Within r2SCAN, Ca2RhHfO6 (space group P21/c, #14) is found to have a d ln M/d ln V of 0.11 and a bulk modulus B of 180 GPa.
Cu2InF8 (space group C2/m, #12) was studied in r2SCAN, where its d ln M/d ln V equals 0.03 and its bulk modulus B equals 75.4 GPa.
HfZrCoNi (space group Amm2) was studied in r2SCAN, where its d ln M/d ln V equals 4.05 and its bulk modulus B equals 146 GPa.
Within r2SCAN, Y2Ni3AuGa4 (space group P-4m2, #115) is found to have a d ln M/d ln V of 1.34 and a bulk modulus B of 118 GPa.
Fe3Al (space group Pm-3n) was studied in r2SCAN, where its d ln M/d ln V equals 0.69 and its bulk modulus B equals 144 GPa. As measured, Fe3Al (Fm-3m) has a bulk modulus of 144 GPa (single crystal, single-crystal elastic constants).
Within r2SCAN, SrCa3Rh (space group Pm, #6) is found to have a d ln M/d ln V of 3.21 and a bulk modulus B of 21.0 GPa.
Within r2SCAN, Ni3Rh4Ir2 (space group C2/m, #12) is found to have a d ln M/d ln V of 3.84 and a bulk modulus B of 261 GPa.
Within r2SCAN, TiMnGa2 (space group P4/mmm, #123) is found to have a d ln M/d ln V of 0.96 and a bulk modulus B of 104 GPa.
CeIr5 (space group P6/mmm, #191) was studied in r2SCAN, where its d ln M/d ln V equals 12.5 and its bulk modulus B equals 252 GPa.
Within r2SCAN, FeGaAl (space group I4mm, #107) is found to have a d ln M/d ln V of 3.02 and a bulk modulus B of 122 GPa.
ZrTiPdIn (space group P4mm, #99) was studied in r2SCAN, where its d ln M/d ln V equals 1.68 and its bulk modulus B equals 112 GPa.
V12NiSi3 (space group Pmmm, #47) was studied in r2SCAN, where its d ln M/d ln V equals 11.3 and its bulk modulus B equals 206 GPa.
HfCoGe (space group Pnma) was studied in r2SCAN, where its d ln M/d ln V equals 3.11 and its bulk modulus B equals 159 GPa.
Within r2SCAN, Ti3Ta2Al3 (space group Immm, #71) is found to have a d ln M/d ln V of 3.92 and a bulk modulus B of 138 GPa.
V6MoFe (space group Cmmm, #65) was studied in r2SCAN, where its d ln M/d ln V equals 9.31.
Within r2SCAN, FePt5As (space group P4/mmm, #123) is found to have a d ln M/d ln V of 0.23 and a bulk modulus B of 217 GPa.
Within r2SCAN, Zr4FeRh (space group P4/mcc, #124) is found to have a d ln M/d ln V of 3.88 and a bulk modulus B of 119 GPa.
Within r2SCAN, Cr5B6 (space group Cmmm) is found to have a d ln M/d ln V of 7.63 and a bulk modulus B of 247 GPa.
Within r2SCAN, LaFe2PN (space group Cmcm, #63) is found to have a d ln M/d ln V of 0.91 and a bulk modulus B of 130 GPa.
GaRh3O6 (space group P2/m, #10) was studied in r2SCAN, where its d ln M/d ln V equals 2.57 and its bulk modulus B equals 226 GPa.
Hf3Co2Ni (space group Cmmm, #65) was studied in r2SCAN, where its d ln M/d ln V equals 1.55 and its bulk modulus B equals 152 GPa.